Calculated properties

formula & space group & case & method & remark & result & measured \\
\hline
amorphous Te-Ge-Se-S (32 at.% Ge, 13 at.% Se and 5 at.% S, balance Te) & - & - & r2SCAN+rVV10 & a learned potential made the glass & S_vib(300 K) 5.36 k_B per atom; zero-point vibrational energy 23.3 meV atom⁻¹ & - \\
IrRh & Pmmn & (110) surface, 4.4 Å film & PBEsol+DMFT & - & electronic heat capacity coefficient 8.936 mJ/(mol K²) & - \\
La2Rh4BiSb3 & P-4m2 & - & r2SCAN meta-GGA & - & energy above the ground-state hull 16 meV atom⁻¹; E_coh per atom 4.81 eV atom⁻¹; DOS(EF) 0.55 per eV per atom; band-structure Sommerfeld coefficient γ_band 12.9 mJ/(mol K²); crystal density 9.43 g cm⁻³; formation enthalpy with spin-orbit coupling -0.837 eV atom⁻¹ & - \\
LaCoPdP2 & P4/nmm & - & r2SCAN meta-GGA & - & energy above the ground-state hull 0.0 meV atom⁻¹; E_coh per atom 4.98 eV atom⁻¹; DOS(EF) 0.38 per eV per atom; band-structure Sommerfeld coefficient γ_band 4.45 mJ/(mol K²); crystal density 7.48 g cm⁻³ & - \\
Ca5Ge4 & C2/m & - & r2SCAN meta-GGA & - & energy above the ground-state hull 30 meV atom⁻¹; E_coh per atom 3.60 eV atom⁻¹; DOS(EF) 0.27 per eV per atom; band-structure Sommerfeld coefficient γ_band 5.76 mJ/(mol K²); crystal density 3.53 g cm⁻³ & - \\
Sr2CuF8 & C2/m & on the lattice of Ca2CuF8 & PBEsol+DMFT & - & electronic heat capacity coefficient 38.19 mJ/(mol K²) & - \\
1T-niobium(IV) sulfide (NbS2) & - & - & PBEsol+DMFT & - & electronic heat capacity coefficient 5.190 mJ/(mol K²) & NbS2 (P63/mmc): Sommerfeld coefficient = 18.39 mJ/(mol K²) (below 10 K, from the heat capacity, on a polycrystal) \\
Sr2LaSbO6 & P21/c & - & r2SCAN meta-GGA & - & lattice vibrational entropy at 50 K 21 J/(mol K); lattice vibrational entropy at 100 K 71 J/(mol K); lattice vibrational entropy at 200 K 167 J/(mol K); lattice vibrational entropy at 298 K 243 J/(mol K); lattice vibrational entropy at 600 K 399 J/(mol K); lattice vibrational entropy at 1000 K 522 J/(mol K) & - \\
Mg14NiMnO16 & Pmmm & - & r2SCAN+U & - & lattice vibrational entropy at 50 K 6 J/(mol K); lattice vibrational entropy at 100 K 51 J/(mol K); lattice vibrational entropy at 200 K 250 J/(mol K); lattice vibrational entropy at 298 K 458 J/(mol K); lattice vibrational entropy at 600 K 934 J/(mol K); lattice vibrational entropy at 1000 K 1322 J/(mol K) & - \\
ordered ScHf1.5Zr0.5 & C2/c & - & r2SCAN meta-GGA & - & energy above the ground-state hull 59 meV atom⁻¹; E_coh per atom 5.42 eV atom⁻¹; DOS(EF) 1.21 per eV per atom; band-structure Sommerfeld coefficient γ_band 8.52 mJ/(mol K²); crystal density 8.57 g cm⁻³; formation enthalpy with spin-orbit coupling 0.045 eV atom⁻¹ & - \\
RaAl2Sn2 & I4/mmm & - & r2SCAN meta-GGA & - & energy above the ground-state hull 65 meV atom⁻¹; E_coh per atom 3.34 eV atom⁻¹; DOS(EF) 0.31 per eV per atom; band-structure Sommerfeld coefficient γ_band 3.65 mJ/(mol K²); crystal density 5.79 g cm⁻³; formation enthalpy with spin-orbit coupling -0.306 eV atom⁻¹ & - \\
AgPd2(PO4)2 & Fddd & - & r2SCAN meta-GGA & - & lattice vibrational entropy at 50 K 20 J/(mol K); lattice vibrational entropy at 100 K 68 J/(mol K); lattice vibrational entropy at 200 K 161 J/(mol K); lattice vibrational entropy at 298 K 242 J/(mol K); lattice vibrational entropy at 600 K 421 J/(mol K); lattice vibrational entropy at 1000 K 575 J/(mol K) & - \\
Sr4N2Se & Cmcm & - & r2SCAN meta-GGA & - & lattice vibrational entropy at 50 K 30.1 J/(mol K); lattice vibrational entropy at 100 K 88.9 J/(mol K); lattice vibrational entropy at 200 K 180.6 J/(mol K); lattice vibrational entropy at 298 K 243.6 J/(mol K); lattice vibrational entropy at 600 K 361.2 J/(mol K); lattice vibrational entropy at 1000 K 449.4 J/(mol K) & - \\
HgGeSe & C2/m & - & r2SCAN+rVV10 & - & energy above the ground-state hull 131 meV atom⁻¹; E_coh per atom 2.54 eV atom⁻¹; DOS(EF) 0.11 per eV per atom; band-structure Sommerfeld coefficient γ_band 0.75 mJ/(mol K²); crystal density 7.26 g cm⁻³; formation enthalpy with spin-orbit coupling -0.027 eV atom⁻¹ & - \\
ullmannite-type IrSbSe & P213 & - & PET-OMAD-S (machine-learned potential) & - & min. optical phonon freq. at Γ (imag. as negative) 94.51 cm⁻¹; linear CTE α_avg (300 K) 6.675 ppm/K; mean Gruneisen parameter ⟨γ⟩ (300 K) 1.370; isobaric heat capacity at 300 K 71.13 J/(mol K); third-law entropy at 298.15 K 97.50 J/(mol K) & - \\
Pd2Ni6N & - & film with its surfaces parallel to the (111) planes, about 8 Å thick (on the ordered crystal's own axes), with V for the outermost Ni & PBEsol+DMFT & - & electronic heat capacity coefficient 51.138 mJ/(mol K²) & - \\
Ti3Pt2Ga3 & P-62m & - & r2SCAN meta-GGA & - & energy above the ground-state hull 84 meV atom⁻¹; E_coh per atom 4.97 eV atom⁻¹; DOS(EF) 0.40 per eV per atom; band-structure Sommerfeld coefficient γ_band 7.52 mJ/(mol K²); crystal density 9.63 g cm⁻³; formation enthalpy with spin-orbit coupling -0.725 eV atom⁻¹ & - \\
AgSi2BO6 & C2/c & - & r2SCAN meta-GGA & - & lattice vibrational entropy at 50 K 18 J/(mol K); lattice vibrational entropy at 100 K 48 J/(mol K); lattice vibrational entropy at 200 K 107 J/(mol K); lattice vibrational entropy at 298 K 159 J/(mol K); lattice vibrational entropy at 600 K 287 J/(mol K); lattice vibrational entropy at 1000 K 401 J/(mol K) & - \\
Zn2Sn2SbAs3 & C2 & - & r2SCAN+rVV10 & - & lattice vibrational entropy at 50 K 44.0 J/(mol K); lattice vibrational entropy at 100 K 114.4 J/(mol K); lattice vibrational entropy at 200 K 224.8 J/(mol K); lattice vibrational entropy at 298 K 298.4 J/(mol K); lattice vibrational entropy at 600 K 434.4 J/(mol K); lattice vibrational entropy at 1000 K 535.2 J/(mol K) & - \\
V4InGeC2 & P-6m2 & - & r2SCAN meta-GGA & - & energy above the ground-state hull 23 meV atom⁻¹; E_coh per atom 5.51 eV atom⁻¹; DOS(EF) 0.52 per eV per atom; band-structure Sommerfeld coefficient γ_band 9.76 mJ/(mol K²); crystal density 6.91 g cm⁻³ & - \\
Mg2IrAl3 & P63/mmc & - & r2SCAN meta-GGA & - & energy above the ground-state hull 12 meV atom⁻¹; E_coh per atom 4.04 eV atom⁻¹; DOS(EF) 0.41 per eV per atom; band-structure Sommerfeld coefficient γ_band 5.76 mJ/(mol K²); crystal density 5.36 g cm⁻³; formation enthalpy with spin-orbit coupling -0.479 eV atom⁻¹ & - \\
Sc8SnSb5 & I-4 & - & r2SCAN meta-GGA & - & energy above the ground-state hull 22 meV atom⁻¹; E_coh per atom 4.42 eV atom⁻¹; DOS(EF) 0.46 per eV per atom; band-structure Sommerfeld coefficient γ_band 15.3 mJ/(mol K²); crystal density 5.45 g cm⁻³; formation enthalpy with spin-orbit coupling -0.973 eV atom⁻¹ & - \\
SrV2O4 & Cmcm & on the lattice of CaV2O4 & PBEsol+DMFT & - & electronic heat capacity coefficient 33.096 mJ/(mol K²) & - \\
amorphous Fe-Zr (13 at.% Zr, balance Fe) & - & - & r2SCAN meta-GGA & a learned potential made the glass & S_vib(300 K) 3.73 k_B per atom; zero-point vibrational energy 34.7 meV atom⁻¹ & - \\
amorphous Si54K30B8Na8 oxide & - & - & r2SCAN+rVV10 & a learned potential made the glass & S_vib(300 K) 2.32 k_B per atom; zero-point vibrational energy 89.6 meV atom⁻¹ & - \\
Ti3Co2Ru2Al & C2/m & - & PBEsol+DMFT & - & electronic heat capacity coefficient 23.776 mJ/(mol K²) & - \\
CuMn2CrO6 & P1 & - & r2SCAN+U & - & energy above the ground-state hull 38 meV atom⁻¹; DOS(EF) 0.08 per eV per atom; band-structure Sommerfeld coefficient γ_band 2.0 mJ/(mol K²); crystal density 5.41 g cm⁻³ & - \\
Mg3InN & Pm-3m & - & r2SCAN meta-GGA & - & min. optical phonon freq. at Γ (imag. as negative) 154.4 cm⁻¹; linear CTE α_avg (300 K) 14.29 ppm/K; mean Gruneisen parameter ⟨γ⟩ (300 K) 1.501; isobaric heat capacity at 300 K 112.90 J/(mol K); third-law entropy at 298.15 K 130.95 J/(mol K) & - \\
Mg2Ga & P-62c & - & r2SCAN meta-GGA & - & energy above the ground-state hull 0.0 meV atom⁻¹; E_coh per atom 2.24 eV atom⁻¹; DOS(EF) 0.29 per eV per atom; band-structure Sommerfeld coefficient γ_band 2.07 mJ/(mol K²); crystal density 3.33 g cm⁻³ & density = 3.25 g/cm³ (single crystal, X-ray density) \\
Ag3CuI4 & I-42m & - & r2SCAN+rVV10 & - & lattice vibrational entropy at 50 K 117.6 J/(mol K); lattice vibrational entropy at 100 K 221.6 J/(mol K); lattice vibrational entropy at 200 K 349.6 J/(mol K); lattice vibrational entropy at 298 K 427.2 J/(mol K); lattice vibrational entropy at 600 K 565.6 J/(mol K); lattice vibrational entropy at 1000 K 667.2 J/(mol K) & - \\
CaRhN & P4/mmm & - & PBEsol+DMFT & - & electronic heat capacity coefficient 4.443 mJ/(mol K²) & - \\
Y2CoZn16 & R3m & - & r2SCAN meta-GGA & - & energy above the ground-state hull 26 meV atom⁻¹; E_coh per atom 2.17 eV atom⁻¹; DOS(EF) 0.33 per eV per atom; band-structure Sommerfeld coefficient γ_band 14.8 mJ/(mol K²); crystal density 7.32 g cm⁻³ & - \\